Simulation summary

DFT (r2SCAN) predicts that YPtGe2 in Cmcm has an energy above hull of 64 meV/atom, a cohesive energy of 5.26 eV/atom, a states at Fermi level of 0.29 per eV per atom, an unenhanced Sommerfeld coefficient of 2.72 mJ/(mol K²), a density of 9.10 g/cm³ and a formation energy with spin-orbit coupling of -0.866 eV/atom.
r2SCAN, harmonic, at constant volume predicts that MnFeNi2B4 in Pmm2 has a harmonic heat capacity at 298 K by r2SCAN of 144.0 J/(mol K).
DFT (r2SCAN) gives Ni-La-P metallic glass (12 at.% La and 6 at.% P, balance Ni) (remark: a learned potential made the glass) a vibrational entropy at 300 K of 4.03 k_B per atom and a zero-point energy of 32.9 meV/atom.
r2SCAN+rVV10 gives a-Se-Ga-Ge-Te (17 at.% Ga, 14 at.% Ge and 12 at.% Te, balance Se) (remark: a learned potential made the glass) a vibrational entropy at 300 K of 4.88 k_B per atom and a zero-point energy of 26.9 meV/atom.
DFT (r2SCAN) predicts that Fe2Ni5Ir2 in C2/m has an energy above hull of 94 meV/atom, a cohesive energy of 5.23 eV/atom, a states at Fermi level of 0.88 per eV per atom, an unenhanced Sommerfeld coefficient of 18.72 mJ/(mol K²), a density of 12.24 g/cm³ and a formation energy with spin-orbit coupling of -0.025 eV/atom.
DFT (r2SCAN) predicts that 12R-Ba4ZrRu3O12 has an isochoric heat capacity (50 K) of 90 J/(mol K), an isochoric heat capacity (100 K) of 198 J/(mol K), an isochoric heat capacity (200 K) of 338 J/(mol K), an isochoric heat capacity (298 K) of 406 J/(mol K), an isochoric heat capacity (600 K) of 472 J/(mol K) and an isochoric heat capacity (1000 K) of 488 J/(mol K).
PBEsol+DMFT gives Hf2MoSe3Te3 in P3m1 an electronic heat capacity coefficient γ of 6.165 mJ/(mol K²).
DFT (r2SCAN) predicts that PbNiIO6 in P312 has an isochoric heat capacity (50 K) of 35.1 J/(mol K), an isochoric heat capacity (100 K) of 72.9 J/(mol K), an isochoric heat capacity (200 K) of 134.1 J/(mol K), an isochoric heat capacity (298 K) of 170.1 J/(mol K), an isochoric heat capacity (600 K) of 207.9 J/(mol K) and an isochoric heat capacity (1000 K) of 217.8 J/(mol K).
r2SCAN+rVV10 predicts that Au2InSnBi in C2/m has an energy above hull of 76 meV/atom, a cohesive energy of 3.35 eV/atom, a states at Fermi level of 0.39 per eV per atom, an unenhanced Sommerfeld coefficient of 4.65 mJ/(mol K²), a density of 11.19 g/cm³ and a formation energy with spin-orbit coupling of -0.087 eV/atom.
r2SCAN+U+rVV10 predicts that Co3TeO8 in R-3m has an isochoric heat capacity (50 K) of 17 J/(mol K), an isochoric heat capacity (100 K) of 53 J/(mol K), an isochoric heat capacity (200 K) of 143 J/(mol K), an isochoric heat capacity (298 K) of 204 J/(mol K), an isochoric heat capacity (600 K) of 270 J/(mol K) and an isochoric heat capacity (1000 K) of 288 J/(mol K).
r2SCAN, harmonic, at constant volume predicts that NiZn2 in Cmcm has a harmonic heat capacity at 298 K by r2SCAN of 70.8 J/(mol K).
r2SCAN+rVV10 predicts that RbCd4As3 in R-3m has an energy above hull of 6 meV/atom, a cohesive energy of 2.25 eV/atom, a states at Fermi level of 0.012 per eV per atom, an unenhanced Sommerfeld coefficient of 0.24 mJ/(mol K²) and a density of 5.91 g/cm³.
PBEsol+DMFT at 600 K with a fixed double counting gives Zr2VMn3 in P63/mmc (double counting: fixed, bands: pbesol, kelvin: 600) a magnetic ions' share of the states at the poorer edge of the gap by DMFT, taken as 0 if there is no gap or a wide band sets it of 0.00 % and an electronic heat capacity coefficient by DMFT of 46.8 mJ/(mol K²).
DFT (r2SCAN) predicts that Cu2AlSe3 in Cc has an energy above hull of 0.0 meV/atom, a cohesive energy of 3.73 eV/atom, a states at Fermi level of 0.52 per eV per atom, an unenhanced Sommerfeld coefficient of 7.44 mJ/(mol K²) and a density of 5.10 g/cm³.
r2SCAN+rVV10 gives orpiment (arsenic trisulfide) (As2S3) in P21/c an isochoric heat capacity (50 K) of 34.0 J/(mol K), an isochoric heat capacity (100 K) of 67.0 J/(mol K), an isochoric heat capacity (200 K) of 100.5 J/(mol K), an isochoric heat capacity (298 K) of 112.5 J/(mol K), an isochoric heat capacity (600 K) of 121.5 J/(mol K) and an isochoric heat capacity (1000 K) of 123.5 J/(mol K). As measured, it has a heat capacity of 116.2 J/(mol K) (orpiment, single crystal, 298 K).
r2SCAN+rVV10 predicts that amorphous hafnium zirconium titanium oxide (Hf0.47Zr0.4Ti0.13O2) (remark: a learned potential made the glass) has a vibrational entropy at 300 K of 2.29 k_B per atom and a zero-point energy of 69.1 meV/atom.
DFT (r2SCAN) predicts that Ca3Ag2Ga4 in C2/m has an energy above hull of 22 meV/atom, a cohesive energy of 3.08 eV/atom, a states at Fermi level of 0.38 per eV per atom, an unenhanced Sommerfeld coefficient of 8.10 mJ/(mol K²) and a density of 5.22 g/cm³.
harmonic phonons in HSE06 (as a correction to r2SCAN's) predicts that BaBAsO5 in P3121 has a vibrational entropy at 298 K by HSE06 of 151.2 J/(mol K), a harmonic heat capacity at 298 K by HSE06 of 132.0 J/(mol K), a ratio of the lowest phonon gap's upper edge to its lower (1 if there is no gap) by HSE06 of 1.02, a highest phonon at Γ without the LO shift by HSE06 of 1133 cm⁻¹, a most imaginary phonon (negative, or 0 if there is none) by HSE06 of 0 cm⁻¹ and a lowest optical phonon at Γ (negative if imaginary) by HSE06 of 64 cm⁻¹.
DFT (r2SCAN) predicts that CaAl2Te4 in I422 has a lowest optical phonon at the zone centre (negative if imaginary) of 49.77 cm⁻¹, a mean linear thermal expansion coefficient at 300 K of 19.30 10⁻⁶/K, a thermal expansion coefficient across the c axis at 300 K of 23.55 10⁻⁶/K, a thermal expansion coefficient along the c axis at 300 K of 10.81 10⁻⁶/K, a mean Grüneisen parameter at 300 K of 1.327 and a heat capacity at constant pressure at 300 K of 168.28 J/(mol K).
DFT (r2SCAN) predicts that LaPtCuAl2 in P4/nmm has an energy above hull of 22 meV/atom, a cohesive energy of 4.96 eV/atom, a states at Fermi level of 0.72 per eV per atom, an unenhanced Sommerfeld coefficient of 8.55 mJ/(mol K²), a density of 7.81 g/cm³ and a formation energy with spin-orbit coupling of -0.825 eV/atom.
r2SCAN+U predicts that YbCu3Fe4O12 in Im-3 has an energy above hull of 59 meV/atom, a states at Fermi level of 0.25 per eV per atom, an unenhanced Sommerfeld coefficient of 11.6 mJ/(mol K²) and a density of 6.49 g/cm³.
DFT (r2SCAN) gives ordered Ta1.5Nb1.5Sb in Pmm2 an energy above hull of 1 meV/atom, a cohesive energy of 6.29 eV/atom, a states at Fermi level of 0.31 per eV per atom, an unenhanced Sommerfeld coefficient of 2.96 mJ/(mol K²), a density of 12.05 g/cm³ and a formation energy with spin-orbit coupling of -0.264 eV/atom.
DFT (r2SCAN) predicts that Ni2CuGe4 in R-3m has an energy above hull of 59 meV/atom, a cohesive energy of 4.19 eV/atom, a states at Fermi level of 0.35 per eV per atom, an unenhanced Sommerfeld coefficient of 5.74 mJ/(mol K²) and a density of 7.57 g/cm³.
DFT (r2SCAN) predicts that Ba2InTaO6 in Fm-3m has a vibrational entropy (50 K) of 21 J/(mol K), a vibrational entropy (100 K) of 75 J/(mol K), a vibrational entropy (200 K) of 175 J/(mol K), a vibrational entropy (298 K) of 251 J/(mol K), a vibrational entropy (600 K) of 407 J/(mol K) and a vibrational entropy (1000 K) of 530 J/(mol K).
r2SCAN, harmonic, at constant volume predicts that PtZnSi in F-43m has a harmonic heat capacity at 298 K by r2SCAN of 70.2 J/(mol K).
r2SCAN+rVV10 predicts that amorphous tantalum titanium aluminum oxide (Ti/(Ta+Ti+Al) = 0.29, Al/(Ta+Ti+Al) = 0.21) (remark: a learned potential made the glass) has a vibrational entropy at 300 K of 2.20 k_B per atom and a zero-point energy of 76.2 meV/atom.
DFT (r2SCAN) gives iridium monosilicide (IrSi) in P21/c an energy above hull of 56 meV/atom, a cohesive energy of 6.57 eV/atom, a states at Fermi level of 0.08 per eV per atom, an unenhanced Sommerfeld coefficient of 0.36 mJ/(mol K²), a density of 13.26 g/cm³ and a formation energy with spin-orbit coupling of -0.643 eV/atom. Experimentally, IrSi (Pnma) has a density of 13.065 g/cm³ (X-ray) and a formation enthalpy of -128.8 kJ/mol (powder, high-temperature direct synthesis calorimetry).
DFT (r2SCAN) predicts that plutonium trioxide (PuO3) in Pm-3m has an energy above hull of 231 meV/atom, a cohesive energy of 5.40 eV/atom, a states at Fermi level of 0.60 per eV per atom, an unenhanced Sommerfeld coefficient of 5.64 mJ/(mol K²), a density of 7.08 g/cm³ and a formation energy with spin-orbit coupling of -2.594 eV/atom.
r2SCAN+DMFT at 600 K with a fixed double counting predicts that NbV2Mn6 in Fmmm (double counting: fixed, bands: r2scan, kelvin: 600) has a magnetic ions' share of the states at the poorer edge of the gap by DMFT, taken as 0 if there is no gap or a wide band sets it of 0.00 % and an electronic heat capacity coefficient by DMFT of 81 mJ/(mol K²).
PBEsol+DMFT gives Fe3Al in Pm-3n an electronic heat capacity coefficient γ of 86.12 mJ/(mol K²).
DFT (r2SCAN) predicts that LiCo6P4 in P-6m2 has an energy above hull of 0.0 meV/atom, a cohesive energy of 4.51 eV/atom, a states at Fermi level of 0.34 per eV per atom, an unenhanced Sommerfeld coefficient of 8.8 mJ/(mol K²) and a density of 6.67 g/cm³.
DFT (r2SCAN) gives CuAu6In in P4/mmm an energy above hull of 21 meV/atom, a cohesive energy of 3.42 eV/atom, a states at Fermi level of 0.30 per eV per atom, an unenhanced Sommerfeld coefficient of 5.76 mJ/(mol K²), a density of 16.34 g/cm³ and a formation energy with spin-orbit coupling of -0.074 eV/atom.